HSE06 hybrid DFT gives tetragonal Ni2RuMo (No. 139) a volume of 12.3 Å³ per atom. r²SCAN+rVV10 predicts that amorphous Si72Ti16Al12 oxide (remark: a learned potential made the glass) has a constant-volume specific heat (harmonic approximation, 100 K) of 0.262 J g⁻¹ K⁻¹, a constant-volume specific heat (harmonic approximation, 150 K) of 0.411 J g⁻¹ K⁻¹, a constant-volume specific heat (harmonic approximation, 200 K) of 0.536 J g⁻¹ K⁻¹, a constant-volume specific heat (harmonic approximation, 250 K) of 0.640 J g⁻¹ K⁻¹, a constant-volume specific heat (harmonic approximation, 300 K) of 0.726 J g⁻¹ K⁻¹ and a constant-volume specific heat (harmonic approximation, 400 K) of 0.855 J g⁻¹ K⁻¹. r²SCAN+rVV10 predicts that orthorhombic Pb3SrS4 (No. 65) has a m_e* (DOS) of 0.35 m0, an effective density of states in the conduction band at room temperature of 5.2e+18 per cm³, an energy distance from the lowest conduction band to the next of 0.26 eV, a hole effective mass m_p* of 0.18 m0, a valence band DOS mass of 0.21 m0 and an effective density of states in the valence band at room temperature of 2.4e+18 per cm³. r2SCAN meta-GGA gives rhombohedral Co3MnSi4 (No. 146) a Mn local moment of 0.49 Bohr magnetons and a Co local moment of 0.60 Bohr magnetons. r2SCAN meta-GGA gives orthorhombic ZnCdMgSe3 (No. 44) a volumetric mass density of 4.697 g cm⁻³, an average distance from each atom to its closest neighbor of 2.534 Å, a cell length a of 4.167 Å, a b-axis length of 4.173 Å, a cell length c of 17.85 Å and an average nearest-neighbor distance at the 4-coordinate Se site of 2.563 Å. r2SCAN meta-GGA gives tetragonal AlVIr2 (No. 123) an average volume of iridium atoms by Bader partitioning of 20.6 Å3, an average volume of vanadium atoms by Bader partitioning of 9.1 Å3 and an average volume of aluminum atoms by Bader partitioning of 4.2 Å3. DFT (PBEsol) predicts that rhombohedral NiCoMn5 (No. 160) has a mean density of states in a window of roughly ±0.2 eV centred on E_F of 1.435 states/eV per atom. r²SCAN+U predicts that triclinic CuK6Si2O8 (No. 2) has an AFM–PM transition temperature T_N of 2.4 K, a magnetic transition temperature (MFA) of 5.2 K, a Curie–Weiss temperature of -5.2 K, a bandwidth of the spin-wave dispersion of 2.7 meV, a speed of the fastest magnons of 2.6 km/s and a slowest magnon speed of 0.14 km/s. r2SCAN meta-GGA gives trigonal Al3Ga4Zn2 (No. 156) an intraband plasma frequency of 10.04 eV, an rms Fermi velocity ⟨v_F²⟩^(1/2) of 13.4 ×10⁵ m/s, a bulk resistivity × electron mean free path of 6.94 ×10⁻¹⁶ Ω m², a smallest intraband plasma frequency of 9.97 eV, an ω_p,max of 10.17 eV and a ρ_0λ along the best axis of 6.86 ×10⁻¹⁶ Ω m². r²SCAN+rVV10 predicts that orthorhombic Bi8InSr4 (No. 25) has an EFG tensor eigenvalue V_zz for In of -2.77 ×10²¹ V/m², an In quadrupolar asymmetry parameter η_Q of 0.50, an In quadrupolar coupling magnitude of 51.8 MHz and an In NQR frequency ν_NQR (highest line) of 8.45 MHz. r²SCAN+U predicts that Ra2HoCu2CoO7 (Pmmm) has a volume of 13.9 Å³ per atom. r2SCAN meta-GGA gives monoclinic NaSeO2Cl (No. 11) a VB1–VB2 splitting of 0.02 eV. r2SCAN meta-GGA predicts that hexagonal In5Sr5Si (No. 187) has a shortest In–In bond length of 2.91 Å, a nearest-neighbour bond length d(Sr–In) of 3.21 Å and a nearest-neighbour bond length d(Sr–Si) of 3.47 Å. r2SCAN meta-GGA gives rhombohedral AlNb2C (No. 166) (under biaxial strain of -1.5% in the (0001) plane) a mean density of states in a window of roughly ±0.2 eV centred on E_F of 0.601 states/eV per atom, an average v_F of 4.029 10⁵ m/s, a total energy per atom referenced to zero strain of 6.692 meV atom⁻¹ and an average in-plane stress (tensile positive) of -4.869 GPa. phonons alone in PBEsol, at 300 K, with spin-orbit coupling predicts that tetragonal PtTa (No. 123) has an electron-phonon resistivity at room temperature (SOC included) of 11.10 micro-ohm cm and an electron mean free path λ at room temperature (with SOC) of 8.5 nm. DFT-LDA gives monoclinic Ga4Co6VMn (No. 12) a mean density of states in a window of roughly ±0.4 eV centred on E_F of 0.771 states/eV per atom, a spin polarisation in the vicinity of the Fermi level of 18.76 % and a maximum local spin moment of 2.857 Bohr magnetons. r2SCAN meta-GGA predicts that orthorhombic CoMo5Ta6 (No. 71) (remark: metallic, and in good metals electrons carry most of the heat) has a B/G of 2.34, a speed of longitudinal sound waves of 5.14 km/s, a shear wave velocity of 2.68 km/s, a mean sound speed of 3.00 km/s, a Debye temperature of 352 K and a glass limit of κ_lat of 0.91 W m-1 K-1. r²SCAN+rVV10 gives hexagonal CoMgS2 (No. 194) a volumetric mass density of 3.71 g cm⁻³, an E_hull (compound itself excluded from the hull) of 255 meV atom⁻¹ and a cohesive energy per atom of 4.08 eV/atom. r2SCAN meta-GGA predicts that La3Ir2Ge4 (C2/m) has a density of states at the Fermi level of 0.58 per eV per atom. strained cells' stresses (r²SCAN) predicts that cubic perovskite BaLiH3 (temperature: 900, bands: hse06, carriers: holes, doping: 19) has a P-wave modulus (AMSET input) of 94 GPa. DFT (PBEsol) gives cubic TiPbBa2O6 (No. 225) ((001) biaxial strain, ε_∥ = +3%, ε_⊥ = 0) a lowest q = 0 optical phonon frequency ν_opt (minus sign if imaginary) of -52.95 cm⁻¹. r²SCAN+rVV10 predicts that R-3m KDyS2(0001) on Pn-3m SiC2N4(100) has a work per unit area to separate the interface into two free surfaces of 0.34 J m⁻², a shortest distance across the interface of 2.76 Å and an interfacial dipole shift of -3.86 eV. r²SCAN+rVV10 gives tetragonal Ta2S8At (No. 97) a density of states at the Fermi level of 0.12 per eV per atom. r²SCAN+rVV10 predicts that hexagonal PdTe3 (No. 186) has a volumetric mass density of 7.51 g cm⁻³, an E_hull (compound itself excluded from the hull) of 75 meV atom⁻¹, a cohesive energy per atom of 3.18 eV/atom and a DOS at the Fermi level of 0.50 per eV per atom. DFT (PBEsol) predicts that the (001) monoclinic Al4Os8Ge3Si6 surface (No. 9) (remark: may be polar) has a surface energy γ of 2.07 J m⁻². r2SCAN meta-GGA predicts that monoclinic GaPt6Ni2 (No. 12) has a bulk modulus K of 226 GPa. HSE06 hybrid DFT predicts that tetragonal IrMn2S4 (No. 91) has a calculated band gap E_g of 0.78 eV. r²SCAN+rVV10 shifted to the HSE06 gap gives monoclinic Y2TbK3S6 (No. 12) a n_∞ of 2.15, an electronic dielectric constant of 4.61, a n at 589 nm of 2.24, a Δn (long-wavelength limit) of 0.097, a birefringence value (Δn) at λ = 589 nm of 0.122 and a reciprocal dispersive power of 16. r2SCAN meta-GGA predicts that the 193Ir Mössbauer spectrum of tetragonal IrY2Si2 (No. 127) has a δ_IS (Ir, rel. to Ir metal) of -0.05 mm/s. r2SCAN meta-GGA gives InGeO (R-3m) a volume of 16.6 Å³ per atom. Measurements on C6H4Br2 (P21/c) find a volume of 13.79 Å³/atom (150 K, diffraction). r²SCAN+rVV10 predicts that C6H4Br2 (P21/c) has a volume of 13.2 Å³ per atom. r²SCAN+rVV10 predicts that P63/mmc Hf2S(0001) on Cmcm InVO4(010) has a shortest distance across the interface of 2.05 Å and an interfacial dipole shift of -1.80 eV.